Q: What does r²SCAN give for HgPd3O6 (space group Cmmm, orthorhombic)?
A: The volume is 11.7 Å³/atom.

Q: What does TM give for PdIn (space group Pnma, orthorhombic)?
A: The volume is 17.7 Å³/atom.

Task: estimate the r²SCAN result for SrSn5As4 (space group P2/m).
Answer: volume 27.0 Å³/atom

Q: What does SevenNet-0 (machine-learned potential) give for TlPbBr3 (space group Pnma, orthorhombic)?
A: The volume is 35.9 Å³/atom.

Task: estimate the r²SCAN result for CaMg3Ag4 (space group P4/mmm, tetragonal).
Answer: volume 19.9 Å³/atom

Q: What does PBEsol give for KF2 (space group R-3m, rhombohedral)?
A: The volume is 20.8 Å³/atom.

Q: What does r2SCAN+rVV10 give for K3ZrSe3 (space group C2/m, monoclinic)?
A: The volume is 33.5 Å³/atom.

Task: estimate the r²SCAN result for Zr2Pd9Zn (space group P4/mmm).
Answer: volume 15.6 Å³/atom

Q: What does r²SCAN give for NaCuS2 (space group Cmcm)?
A: The volume is 23.4 Å³/atom.

Task: estimate the MACE-MPA-0 (machine-learned potential) result for ordered GdCoSi0.5Ge2.5 (space group Amm2, orthorhombic).
Answer: volume 17.6 Å³/atom

Q: What does r²SCAN give for Co24Pt5 (space group I4/m)?
A: The volume is 11.7 Å³/atom.

Q: What does r²SCAN give for CrMnPt2 (space group Pmmm)?
A: The volume is 14.5 Å³/atom.

Q: What does vdW-DF-cx give for L12 Ni3Si?
A: The volume is 10.4 Å³/atom.

Q: What does r2SCAN+rVV10 give for CH6F6N3P (space group R-3m)?
A: The volume is 8.8 Å³/atom.
In experiments on CH6F6N3P (R-3m), the volume is 9.95 Å³/atom (diffraction).

Task: estimate the PBEsol result for In4Al3N6Sb (space group R3m).
Answer: volume 15.3 Å³/atom

Q: What does PET-OMAD-S (machine-learned potential) give for Sn4Si7C (space group Pm) (+1% biaxial strain in the (010) plane)?
A: The volume is 22.3 Å³/atom.

Q: What does r²SCAN give for Hf5In3P (space group P63/mcm, hexagonal)?
A: The volume is 20.7 Å³/atom.

Q: What does r²SCAN give for Ba8CuAu2 (space group C2/m, monoclinic)?
A: The volume is 52.1 Å³/atom.

Task: estimate the MS1 result for K2Ag2ThS4 (space group C2/m, monoclinic).
Answer: volume 25.4 Å³/atom

Q: What does r²SCAN give for NiPd2Pt5 (space group I4/mmm, tetragonal)?
A: The volume is 14.7 Å³/atom.

Task: estimate the r²SCAN result for MoNi6Al (space group P4/mmm, tetragonal).
Answer: volume 11.3 Å³/atom

Task: estimate the r²SCAN result for LaYNi2Ge4 (space group Amm2, orthorhombic).
Answer: volume 18.5 Å³/atom

Q: What does r²SCAN give for VTi3C2Si2 (space group Pmm2, orthorhombic)?
A: The volume is 13.2 Å³/atom.

Task: estimate the LDA result for ZnInAlSe4 (space group I-4, tetragonal).
Answer: volume 24.5 Å³/atom